Simulation summary

W in Im-3m, cubic, biaxially strained by -1% in the (001) plane by PBEsol → phonon-limited basal-plane resistivity at 300 K 4.890 μΩ·cm, phonon-induced electrical resistivity in the c direction at 300 K 5.059 μΩ·cm, electron-phonon coupling strength λ 0.298, electron mean free path at 300 K 17.36 nm [lab value: unstrained W (Im-3m): resistivity 5.5 μΩ cm (bulk value), electron–phonon coupling constant 0.28 (bulk value); unstrained W (bcc, Im-3m): resistivity 5.3 μΩ cm (296 K)]
alpha-Pt<sub>2</sub>Si by PBEsol → phonon-limited basal-plane resistivity at 300 K 4.698 μΩ·cm, phonon-induced electrical resistivity in the c direction at 300 K 3.502 μΩ·cm, electron-phonon coupling strength λ 0.262, electron mean free path at 300 K 35.88 nm [lab value: Pt2Si (I4/mmm): resistivity 35.2 μΩ cm (film, 295 K, four-point probe)]